First-principles data

ZnBeO2 [P-4m2] by r2SCAN meta-GGA -> enthalpy of formation -2.20 eV atom⁻¹
ScPd2Sn2 [Pmmn] by r2SCAN meta-GGA -> enthalpy of formation -0.72 eV atom⁻¹
MoRu2Co [P4/mmm] by DFT (PBEsol) -> enthalpy of formation -0.01 eV atom⁻¹
wurtzite GaN by r2SCAN+D4 -> enthalpy of formation -0.70 eV atom⁻¹ [experiment: formation enthalpy -130 kJ/mol (a quantity whose measured values have been debated)]
Ag6Mg7Al4Se16 [I-43m] by r2SCAN+rVV10 -> enthalpy of formation -0.91 eV atom⁻¹
(VxNb1−x)2O5 (x = 0.375) [C2/c], randomly substituted solid solution by r2SCAN meta-GGA -> enthalpy of formation -2.70 eV atom⁻¹
Sr2ZrPt4Sn3 [P-4m2] by r2SCAN meta-GGA -> enthalpy of formation -0.89 eV atom⁻¹
Th2N2Te [I4/mmm] by rev-vdW-DF2 -> enthalpy of formation -1.92 eV atom⁻¹
GaBP2 [I-42d] by r2SCAN meta-GGA -> enthalpy of formation -0.37 eV atom⁻¹
Zr2Co [I4/mcm] by BLYP -> enthalpy of formation -0.30 eV atom⁻¹ [experiment: formation enthalpy -79.3 kJ/mol (by direct synthesis calorimetry)]
LiTlMnCl6 [P312] by r2SCAN+U+rVV10 -> enthalpy of formation -1.36 eV atom⁻¹
BaPd6In6 [Immm] by r2SCAN meta-GGA -> enthalpy of formation -0.55 eV atom⁻¹
YLuSb [P4/nmm] by HSE06 hybrid DFT (remark: doubtful: it includes the strain energy of another functional's geometry) -> enthalpy of formation -0.96 eV atom⁻¹
RhPdSn6 [C2/m] by r2SCAN meta-GGA -> enthalpy of formation -0.20 eV atom⁻¹
In2Ga5P3Sb4 [R3m] by PET-OMat-S (machine-learned potential) -> enthalpy of formation -0.18 eV atom⁻¹
TiRhPdAu [Pmmm] by r2SCAN meta-GGA -> enthalpy of formation -0.58 eV atom⁻¹